First-principles data

* BiNbO4 (space group P-1): GGA-PBEsol volume 13.5 A^3/atom; vs observed: volume 13.55 Å³/atom (diffraction)
* tetragonal In₃Mg₄Rh (space group P4/mmm): r²SCAN bare Drude plasma energy 7.27 eV, minimum unscreened plasma energy over polarizations 7.00 eV, position of the lowest plasmon resonance 11.92 eV, plasmonic figure of merit −ε′/ε″ at 633 nm 1.4, fraction of incident sunlight absorbed by an opaque specimen 20 %, visible transmittance T_vis at a film thickness of 10 nm 23 %
* triclinic F₂O₆RhS₂ (space group P1̄): r²SCAN+rVV10 (remark: without LO-TO splitting) maximum zone-center phonon frequency (no LO-TO splitting) 1279 cm⁻¹
* hexagonal Be₃F₉RbZn (space group P6̄c2): r²SCAN (remark: signs depend on the cell's orientation) r22 -0.45 pm/V
* monoclinic Ge₂O₆Ti (space group C2/c), Al_Ti defect: r²SCAN with HSE06 band edges (0/1-) charge transition level above the VBM 1.70 eV, (0/1-) charge transition level below the CBM 3.42 eV
* VCo2Pt6 (space group Fmmm): r²SCAN magnetic moment on the vanadium atom -1.08 μB, magnetic moment on the cobalt atom 2.12 μB
* monoclinic AlCl₆Gd (space group C2): r²SCAN+rVV10 computed direct band gap 4.07 eV
* monoclinic AgAuO₂ (space group C2/m): HSE computed direct band gap 1.52 eV, computed Eg^SOC 1.22 eV, computed lowest direct energy gap with spin–orbit effects 1.61 eV